DFT results

Tl2RbBrCl2 (P4/mmm, #123) by HSE06 hybrid DFT -> theoretical VBM–CBM gap 3.64 eV
TeO2 (Pbcn, #60) by DFT (PBE) -> cell volume per atom 17.2 Å³ per atom; vs expt.: TeO2 (P41212): volume = 14.70 Å³/atom (diffraction)
rutile SnO2, under biaxial strain of -1.6% in the (001) plane by DFT-LDA -> harmonic average of the effective mass of holes over crystal directions 1.412 mₑ, energy relative to the unstrained structure 6.141 meV atom⁻¹, mean in-plane stress σ_∥ (positive = tensile) -5.360 GPa
Cs2KO3N (I4cm, #108) by r²SCAN+rVV10 -> crystal density 3.74 g/cm^3, E_hull (compound itself excluded from the hull) 46 meV atom⁻¹, cohesive energy 3.36 eV atom⁻¹